Simulation summary

Q: What does r²SCAN shifted to the HSE06 gap give for CoNaFr$_{2}$H$_{6}$ (P-3m1)?
A: The direct absorption onset at α = 1 μm⁻¹ is 4.20 eV, the theoretical excess of the optical onset over the energy gap is 0.30 eV, the direct absorption onset at α = 10 μm⁻¹ is 5.81 eV, the α$_{direct}$ at λ = 589 nm is 0.00 per μm and the maximum theoretical PV efficiency for a 0.5-micrometer-thick absorber (direct absorption only) is 0.0 %.

Q: What does hybrid DFT (HSE06) give for P on C's site next to interstitial F in 4H-SiC (P63mc) (remark: P_C–F_i(+2) is lower with its parts further apart; shallow levels aren't counted)?
A: The upper limit of the stable charge-state range is 2 e.

Q: What does DFT-PBEsol give for rock-salt BaO (Fm-3m)?
A: The VRH Poisson's ratio is 0.292, the longitudinal wave speed c$_{L}$ in a polycrystal is 4.563 km s⁻¹, the shear sound speed (polycrystalline) is 2.472 km s⁻¹ and the Debye temperature Θ$_{D}$ from the average sound velocity is 299.2 K.
Experimentally, BaO (Fm-3m) has a Poisson's ratio of 0.297 (isotropic average of measured elastic constants), a longitudinal speed of sound of 4.489 km/s (rock salt, 280 K, adiabatic, Hill average of single-crystal constants, ultrasonic pulse), a transverse speed of sound of 2.43 km/s (rock salt, polycrystal) and a Debye temperature of 296.4 K (rock salt, 280 K, from elastic constants, Hill average of single-crystal constants).

Task: estimate the r²SCAN+rVV10 shifted to the HSE06 gap result for NpAuRbTe$_{3}$ (Cmcm).
Answer: theoretical excess of the optical onset over the energy gap 0.48 eV, direct absorption onset at α = 10 μm⁻¹ 1.64 eV, α$_{direct}$ at λ = 589 nm 18 per μm and maximum theoretical PV efficiency for a 0.5-micrometer-thick absorber (direct absorption only) 20.1 %

Q: What does DFT (r2SCAN) give for GaIn$_{2}$Pd$_{4}$Ca (R-3m)?
A: The ε′(633 nm) is -7.3 and the imaginary part of the dielectric function at 633 nm is 7.9.

Q: What does r²SCAN+rVV10 shifted to the HSE06 gap give for C$_{16}$H$_{9}$NO$_{2}$S (P-1)?
A: The theoretical excess of the optical onset over the energy gap is 0.10 eV, the direct absorption onset at α = 10 μm⁻¹ is 3.09 eV, the α$_{direct}$ at λ = 589 nm is 0.00 per μm and the maximum theoretical PV efficiency for a 0.5-micrometer-thick absorber (direct absorption only) is 3.7 %.

Q: What does DFT (r2SCAN) give for a Bi/6H-SiC (0001) Schottky contact?
A: The interface energy per unit area is 1.85 J m-2.

Task: estimate the DFT (r2SCAN) result for the (0001) facet of Co$_{2}$Fe$_{2}$Ge (R-3m) (t$_{film}$ = 4.1 Å).
Answer: net magnetization 1.8 Bohr magnetons per atom

Q: What does hybrid DFT (HSE06) give for AlZn$_{2}$SiPSe$_{4}$ (C222)?
A: The theoretical E$_{g}$ (direct) is 2.69 eV and the theoretical band gap including spin-orbit coupling is 2.59 eV.

Q: What does DFT (r2SCAN) give for Ir$_{2}$SrO$_{6}$ (P-31m)?
A: The compression modulus is 105 GPa.

Q: What does r²SCAN+rVV10 give for Bi$_{2}$SeS$_{2}$ (R-3m)?
A: The layer exfoliation energy is 17.4 meV Å⁻².

Q: What does HSEsol give for WMo$_{2}$Ge$_{2}$ (P4/mbm)?
A: The V/N is 15 Å³/atom.